Measured properties

Experiments find that PbFe3(OH)6(PO4)(SO4) (corkite, R3m, hexagonal axes, 78 atoms per cell) has a unit cell volume of 772 Å³.
Experiment gives Na2Si2O5 (P21/c, 36 atoms per cell, diffraction) a unit cell volume of 491.1 Å³.
Experiments find that AgGaSe2 (chalcopyrite, I-42d, 16 atoms per cell, 301 K, X-ray powder diffraction) has a unit cell volume of 390.7 Å³.
Experiment gives NbP2S8 (P-4n2, 44 atoms per cell, diffraction) a unit cell volume of 1046 Å³.
Experiments find that DyFe4Cu3O12 (Pn-3, 40 atoms per cell, 100 K, diffraction) has a unit cell volume of 388.5 Å³.
Experiment gives CrHgF6 (R-3, hexagonal axes, 24 atoms per cell) a unit cell volume of 324.9 Å³.
Experiments find that La3SiBr3 (I4132, Z = 8, diffraction) has a unit cell volume of 1797 Å³.
Experiment gives BaSm2ZnO5 (Pnma, Z = 4, diffraction) a unit cell volume of 525.3 Å³.